Simulation summary

rhombohedral Cs3Rb3NiF8 [R-3m] was studied in r²SCAN+U, where its site moments (Ni) equals 1.77 μB. K4Ac3PuO8 [R-3m] was studied in r²SCAN, where its site moments (Pu) equals 4.45 μB. cubic PuSb4O12 [Im-3] was studied in r²SCAN, where its site moments (Pu) equals 3.83 μB. Within r²SCAN+rVV10, orthorhombic SrIn2UCl8 [Pmmm] is found to have a site moments (U) of 1.93 μB. tetragonal MnCoZn2 [I4/mmm] was studied in r²SCAN, where its site moments (Mn) equals 3.60 μB, its site moments (Co) equals 1.59 μB and its site moments (Zn) equals -0.06 μB. Within r²SCAN, MnNiRhZn [F-43m] is found to have a site moments (Mn) of 3.70 μB, a site moments (Ni) of 0.62 μB, a site moments (Rh) of 0.31 μB and a site moments (Zn) of -0.04 μB. Within r²SCAN, orthorhombic Ti5MnPt6 [Immm] is found to have a site moments (Mn) of 3.90 μB. rhombohedral Ra4US6 [R-3c] was studied in r²SCAN+rVV10, where its site moments (U) equals 1.92 μB. Within r²SCAN, Cu2MnS3 [Cmc21] is found to have a site moments (Cu) of -0.28 μB and a site moments (Mn) of 3.64 μB. monoclinic USn4Se7 [Cm] was studied in r²SCAN+rVV10, where its site moments (U) equals 1.84 μB. orthorhombic ordered Sr3.5Ca0.5MnFe3O12 [Amm2] was studied in r²SCAN+U, where its site moments (Mn) equals 2.81 μB. Within r²SCAN, tetragonal NpBe2Si2 [P4/nmm] is found to have a site moments (Np) of 3.55 μB. Within r²SCAN+U+rVV10, triclinic CoSb2S2O4F12 [P-1] is found to have a site moments (Co) of 2.65 μB. Sc12GaAl3 [P4/mmm] was studied in r²SCAN, where its site moments (Ga) equals -0.08 μB. Within r²SCAN, monoclinic Cs3PuO4(OH)2·3H2O [C2/c] is found to have a site moments (Pu) of 0.94 μB. Within r²SCAN+rVV10, monoclinic CeYC2Cl2 [Cm] is found to have a site moments (Ce) of 0.77 μB. monoclinic Sr5Cu [Cm] was studied in r²SCAN, where its site moments (Cu) equals 0.04 μB. Ba3CaPt2O9 [C2/c] was studied in r²SCAN, where its site moments (Pt) equals 0.32 μB. rhombohedral PuIBrF [R3m] was studied in r²SCAN+rVV10, where its site moments (Pu) equals 4.48 μB and its site moments (I) equals -0.04 μB. In experiments on CrSBr (Pmmn), the ordered moment is 3.09 μB (for Cr, at 1.8 K, by neutron diffraction, on a powder). Within r²SCAN+rVV10, orthorhombic chromium sulfur bromide [Pmmn] is found to have a site moments (Cr) of 2.78 μB and a site moments (S) of -0.11 μB. cubic YFe4Al [F-43m] was studied in r²SCAN, where its site moments (Y) equals -0.31 μB, its site moments (Fe) equals 2.64 μB and its site moments (Al) equals -0.16 μB. rhombohedral Cs2SrZn3F12 [R-3m] was studied in r²SCAN, where its site moments (Zn) equals 0.22 μB. Pt2CrSe6 [C2/m] was studied in r²SCAN+rVV10, where its site moments (Cr) equals 2.81 μB. tetragonal Hf3CoNi2 [P4/mmm] was studied in r²SCAN, where its site moments (Co) equals 1.45 μB and its site moments (Ni) equals -0.07 μB.